DFT results

r2SCAN meta-GGA run on Na2ZnSi2O6 (#43) finished: constant-volume specific heat (Cv, 298 K) = 0.730 J g⁻¹ K⁻¹
r2SCAN+rVV10 and r2SCAN run on In2(BF4)F (#8) finished: electron polaron coupling constant α = 2.22, electron polaron binding energy = 67 meV, m*_pol (electron) = 0.28 m_e, Fröhlich coupling constant α for holes = 2.92, polaronic binding energy of a hole = 90 meV, hole polaron effective mass = 0.42 m_e
r2SCAN meta-GGA run on Hf4CoGa (#124) finished: magnetic moment = 0.00 μ_B/atom
GGA-PBEsol run on LiMgFeO3 (#44), +0.75% [001] uniaxial strain (remark: doubtful: it relaxed to a cell whose proportions differ from the given one's by over 8%) finished: electron effective mass m* = 2.76 m_e
r2SCAN meta-GGA run on HfSiS (#129) finished: reflectivity at 450 nm = 41 %, reflectivity at 550 nm = 43 %, reflectivity at 633 nm = 43 %, reflectivity at 650 nm = 44 %
r2SCAN meta-GGA run on Cu3Au-type MnNi3, +2% [110] uniaxial strain finished: density of states within about 0.2 eV of the Fermi energy = 0.487 states/eV per atom, Fermi velocity averaged over the Fermi surface = 4.611 10⁵ m/s, spin polarization near the Fermi level = -27.79 %, maximum local spin moment = 3.635 Bohr magnetons, E(ε) − E(0) = 3.580 meV/atom, σ_uniaxial (tensile > 0) = 4.865 GPa; vs experiment: unstrained MnNi3 (Pm-3m): ordered moment 3.18 μB (for Mn, ordered alloy, average Mn moment)
r2SCAN meta-GGA run on NbVRh (#74) finished: volume per atom = 15.1 Å3/atom
r2SCAN+rVV10 run on C3H5NO3 (#14) finished: electron effective mass m* = 4.30 m_e
PET-MAD-S 1.6 (machine-learned potential) run on ordered GaP0.5As0.5 (#8) finished: volume per atom = 21.5 Å3/atom
r2SCAN+rVV10 run on Rb2Eu2SbAs (#99) finished: E_hull = 76 meV/atom, cohesive energy per atom = 2.99 eV atom⁻¹, mass density = 4.67 g/cm^3, formation energy E_f calculated with spin–orbit coupling (SOC) = -0.937 eV atom⁻¹
DFT-LDA run on YAlO2S (#99) finished: softest optical mode frequency at q = 0 (negative if unstable) = 213.6 cm⁻¹
a hybrid's calculation of manganese's light (HSE06 ΔSCF on r2SCAN+U's structure, scaled to measurement) run on ZnSc2O4 spinel finished: Mn²⁺ emission energy = 2.476 eV
r2SCAN with HSE06 band edges run on Ga2Si2O7 (#14), P incorporated on the Si sublattice, in the growth limit that most favours this defect finished: defect formation energy ΔH_D,q (q = +1, E_F = E_V) = -3.45 eV, defect formation energy ΔH_D,q (q = 0, E_F = E_V) = 1.66 eV, defect formation energy ΔH_D,q (q = -1, E_F = E_V) = 7.48 eV
GGA-PBEsol run on Sc6TeO12 (#148) (remark: doubtful: two programs disagree under PBEsol) finished: extinction coefficient at 193 nm = 1.298
r2SCAN+rVV10 run on RbGeSbS4 (P21/c) finished: electric field gradient V_zz at Rb = 2.57 ×10²¹ V/m², Rb quadrupolar asymmetry parameter η_Q = 0.61, unsigned quadrupole coupling constant (QCC) of Rb = 8.29 MHz, maximum rubidium nuclear quadrupole resonance (NQR) frequency = 4.39 MHz, electric field gradient V_zz at Ge = -5.91 ×10²¹ V/m², Ge quadrupolar asymmetry parameter η_Q = 0.53
r2SCAN meta-GGA run on strontium nitrate (#43) finished: volume per atom = 13.4 Å3/atom; vs experiment: Sr(NO3)2 (Pa-3): volume 13.23 Å³/atom (diffraction)
r2SCAN with HSE06 band edges run on BaAl2O(BO3)2 (#155), missing O atom, 18f lattice site located at 0.03, 0.57, 0.93 finished: FWHM at 300 K of the luminescence from electron capture by a centre of charge +2 = 0.85 eV
GGA-PBEsol run on La2CoAlO6 (#148) finished: Debye temperature Θ_D from the average sound velocity = 441.3 K
r2SCAN meta-GGA run on Pd5Cu2Ga (#55) finished: electric field gradient V_zz at Cu = -0.88 ×10²¹ V/m², Cu quadrupolar asymmetry parameter η_Q = 0.84, unsigned quadrupole coupling constant (QCC) of Cu = 4.66 MHz, maximum copper nuclear quadrupole resonance (NQR) frequency = 2.59 MHz, electric field gradient V_zz at Ga = 3.58 ×10²¹ V/m², Ga quadrupolar asymmetry parameter η_Q = 0.47
r2SCAN with HSE06 band edges run on Sr2TiO(PO4)2 (#9), Sr self-interstitial (remark: further charges may be stable) finished: emission bandwidth at 300 K for hole capture by a center of charge +1 = 0.72 eV
GGA-PBEsol run on CaCuC2 (#38) finished: softest optical mode frequency at q = 0 (negative if unstable) = 202.3 cm⁻¹, e-ph coupling constant = 0.515, electron mean free path at 300 K = 4.968 nm
r2SCAN meta-GGA run on Fe4Rh5Pt (#123) finished: reflectivity at 450 nm = 59 %, reflectivity at 550 nm = 58 %, reflectivity at 633 nm = 58 %, reflectivity at 650 nm = 58 %
r2SCAN meta-GGA run on Nb12ZnGa3 (Pmmm) finished: bulk resistivity times mean free path along the axis where the product is largest = 10.3 ×10⁻¹⁶ Ω m²
r2SCAN meta-GGA run on MgRh2Ge2 (#139) finished: L* = 78, colour parameter a* = -2, b* (CIELAB color) = 8, C* (CIELAB color) = 8
r2SCAN meta-GGA run on KEr(SeO4)2 (P-3) finished: ΔE(VB1–VB2) = 0.00 eV
r2SCAN meta-GGA run on CeCoSnH2 (#194) finished: mean Bader atomic volume of cerium = 20.0 Å³, mean Bader atomic volume of cobalt = 14.5 Å³, mean Bader atomic volume of tin = 23.7 Å³, mean Bader atomic volume of hydrogen = 6.1 Å³
r2SCAN meta-GGA run on NbIrZn (#189) finished: electric field gradient V_zz at Nb = -4.47 ×10²¹ V/m², Nb quadrupolar asymmetry parameter η_Q = 0.46, unsigned quadrupole coupling constant (QCC) of Nb = 34.6 MHz, maximum niobium nuclear quadrupole resonance (NQR) frequency = 5.66 MHz, electric field gradient V_zz at Zn = 3.12 ×10²¹ V/m², Zn quadrupolar asymmetry parameter η_Q = 0.67
r2SCAN+rVV10 with HSE06 band edges run on Bi2MgSe4 (#166), Li incorporated on the Mg sublattice finished: (0/-) charge transition level above the VBM = 0.01 eV, (0/-) charge transition level below the CBM = 1.19 eV
HSE06 hybrid DFT run on Pa2PoO7 (#166) finished: calculated electronic band gap = 4.52 eV
r2SCAN meta-GGA run on VNi6Rh2 (#12) finished: magnetic moment on the vanadium atom = -0.56 Bohr magnetons, magnetic moment on the rhodium atom = 0.36 Bohr magnetons
r2SCAN with HSE06 band edges run on Ti3W(PO4)6 (#146), missing O atom, Wyckoff 9b, (x, y, z) = (0.02, 0.82, 0.05) (remark: further charges may be stable) finished: unpaired-spin count for q = +2 = 0.00, unpaired-spin count for q = +1 = 1, unpaired-spin count for q = 0 = 0.00
r2SCAN meta-GGA run on BiGa2Al(BO3)4 (C2) finished: root mean square displacement (RMSD) of Bi along the crystallographic a axis at 298 K = 0.075 Å, Bi rms displacement from equilibrium along b, ⟨u_b²⟩^(1/2), at 298 K = 0.071 Å, root mean square atomic displacement (Bi, ∥ c, 298 K) = 0.072 Å, root mean square displacement (RMSD) of Ga along the crystallographic a axis at 298 K = 0.062 Å, Ga rms displacement from equilibrium along b, ⟨u_b²⟩^(1/2), at 298 K = 0.060 Å, root mean square atomic displacement (Ga, ∥ c, 298 K) = 0.060 Å